| formula | symmetry | case | method | remark | result | experimental value |
|---|---|---|---|---|---|---|
| Sr2Bi2ZnTi3O12 | Cm | - | r2SCAN | - | electronic dielectric constant 4.80; lowest Γ-point optical vibrational wavenumber 72 cm-1; highest optical phonon frequency for q → 0 including the nonanalytic term 837 cm-1 | - |
| V2SiO5 | Fddd | - | HSE06 | - | electronic dielectric constant 3.86; index of refraction (n) 1.97; birefringence magnitude 0.108; reflectance in the transparent region below the gap 0.106; electronic polarizability α_e 10.5 Å³ per formula unit | - |
| RbLaTa2O7 | P4/mmm | - | r2SCAN | - | electronic dielectric constant 3.84; ionic contribution to the dielectric constant 35.5; index of refraction (n) 1.96; birefringence magnitude 0.140; reflectance in the transparent region below the gap 0.105; electronic polarizability α_e 19.6 Å³ per formula unit | - |
| Ag4TeO5 | I4/m | - | HSE06 | - | electronic dielectric constant 5.94; index of refraction (n) 2.44; birefringence magnitude 0.089; reflectance in the transparent region below the gap 0.175; electronic polarizability α_e 20.4 Å³ per formula unit | - |
| TlGaSe2 | I4/mcm | - | r2SCAN and r2SCAN+rVV10 | - | electronic dielectric constant 8.49; ionic contribution to the dielectric constant 22.0; index of refraction (n) 2.91; birefringence magnitude 0.171; reflectance in the transparent region below the gap 0.239; electronic polarizability α_e 17.6 Å³ per formula unit | TlGaSe2 (C2/c): electronic permittivity = 7.84 (in the basal plane, 300 K, Wemple-DiDomenico fit to the visible and near-infrared index), refractive index = 2.9 (single crystal, at 633 nm, light polarisation listed as parallel, [001] acoustic wave) |
| Sr2BN2I | P21/m | - | r2SCAN | - | electronic dielectric constant 3.56; ionic contribution to the dielectric constant 4.06; index of refraction (n) 1.89; birefringence magnitude 0.051; reflectance in the transparent region below the gap 0.094; electronic polarizability α_e 15.9 Å³ per formula unit | - |
| CaAlPO | Pmc21 | - | r2SCAN | - | electronic dielectric constant 4.98; ionic contribution to the dielectric constant 4.50; index of refraction (n) 2.23; birefringence magnitude 0.130; reflectance in the transparent region below the gap 0.145; electronic polarizability α_e 10.4 Å³ per formula unit | - |
| CuMoF6 | P-1 | - | PBEsol+U | - | electronic dielectric constant 3.12; ionic contribution to the dielectric constant 4.06; index of refraction (n) 1.77; birefringence magnitude 0.226; reflectance in the transparent region below the gap 0.077; electronic polarizability α_e 10.5 Å³ per formula unit | - |
| KNa2CuO2 | I4mm | - | r2SCAN | - | electronic dielectric constant 3.15; ionic contribution to the dielectric constant 5.03; index of refraction (n) 1.77; birefringence magnitude 0.018; reflectance in the transparent region below the gap 0.078; electronic polarizability α_e 10.0 Å³ per formula unit | - |
| Sr3FeO4F | I4/mcm | - | r2SCAN+U and HSE06 | - | electronic dielectric constant 3.45; ionic contribution to the dielectric constant 20.5; index of refraction (n) 1.86; birefringence magnitude 0.056; reflectance in the transparent region below the gap 0.090; electronic polarizability α_e 14.1 Å³ per formula unit | - |
| CsHoCoSe3 | Cmcm | - | r2SCAN+rVV10 and PBEsol+U | - | electronic dielectric constant 6.82; ionic contribution to the dielectric constant 6.14; index of refraction (n) 2.61; birefringence magnitude 0.651; reflectance in the transparent region below the gap 0.199; electronic polarizability α_e 27.3 Å³ per formula unit | - |
| MnH2P2O7 | C2/c | - | r2SCAN+U and HSE06 | - | electronic dielectric constant 2.56; ionic contribution to the dielectric constant 4.25; index of refraction (n) 1.60; birefringence magnitude 0.076; reflectance in the transparent region below the gap 0.053; electronic polarizability α_e 10.6 Å³ per formula unit | - |
| Cu2Al2TeSe3 | C2 | - | HSE06 | - | electronic dielectric constant 6.73; index of refraction (n) 2.59; birefringence magnitude 0.006; reflectance in the transparent region below the gap 0.197; electronic polarizability α_e 28.8 Å³ per formula unit | - |
| MgV2Se4 | C2/m | - | r2SCAN and PBEsol+U | - | electronic dielectric constant 21.0; ionic contribution to the dielectric constant 2.95; index of refraction (n) 4.58; birefringence magnitude 2.473; reflectance in the transparent region below the gap 0.412; electronic polarizability α_e 29.9 Å³ per formula unit | - |
| AlCr5Se8 | F-43m | - | r2SCAN and HSE06 | - | electronic dielectric constant 12.0; ionic contribution to the dielectric constant 2.05; index of refraction (n) 3.47; birefringence magnitude 0.000; reflectance in the transparent region below the gap 0.305; electronic polarizability α_e 55.9 Å³ per formula unit | - |
| BaSnSiS4 | P21/m | - | r2SCAN and r2SCAN+rVV10 | has imaginary modes | electronic dielectric constant 5.95; index of refraction (n) 2.44; birefringence magnitude 0.079; reflectance in the transparent region below the gap 0.175; electronic polarizability α_e 26.0 Å³ per formula unit; highest LO frequency of the IR-active modes 569 cm-1 | - |
| Ba2HgI6 | P21/c | - | r2SCAN | - | electronic dielectric constant 4.59 | - |
| PtSnS | Pca21 | - | HSE06 | - | electronic dielectric constant 15.6; index of refraction (n) 3.95; birefringence magnitude 0.113; reflectance in the transparent region below the gap 0.355; electronic polarizability α_e 11.6 Å³ per formula unit | - |
| CsCrP2O7 | P21/c | - | HSE06 | - | electronic dielectric constant 2.85; index of refraction (n) 1.69; birefringence magnitude 0.017; reflectance in the transparent region below the gap 0.066; electronic polarizability α_e 14.0 Å³ per formula unit | - |
| SrSbF5 | Pbcm | - | HSE06 | - | electronic dielectric constant 2.43; index of refraction (n) 1.56; birefringence magnitude 0.039; reflectance in the transparent region below the gap 0.048; electronic polarizability α_e 8.35 Å³ per formula unit | - |
| SnSb4O12 | I4/mmm | - | r2SCAN | - | electronic dielectric constant 4.15; ionic contribution to the dielectric constant 7.79; index of refraction (n) 2.04; birefringence magnitude 0.090; reflectance in the transparent region below the gap 0.117; electronic polarizability α_e 26.5 Å³ per formula unit | - |
| YIn(PO4)2 | I-4m2 | - | r2SCAN | - | electronic dielectric constant 3.21; ionic contribution to the dielectric constant 6.06; index of refraction (n) 1.79; birefringence magnitude 0.090; reflectance in the transparent region below the gap 0.080; electronic polarizability α_e 14.0 Å³ per formula unit | - |
| paraelectric SbSI | Pnma | on the r2SCAN+rVV10 structure | r2SCAN+rVV10 with independent particles and HSE06's gap | - | electronic dielectric constant 9.49 | SbSI (phase not stated): electronic permittivity = 10 (along c, 295 K) |
| Ba3TiSn2O9 | P-3m1 | - | r2SCAN | - | electronic dielectric constant 4.68; ionic contribution to the dielectric constant 24.3; index of refraction (n) 2.16; birefringence magnitude 0.009; reflectance in the transparent region below the gap 0.135; electronic polarizability α_e 26.9 Å³ per formula unit | - |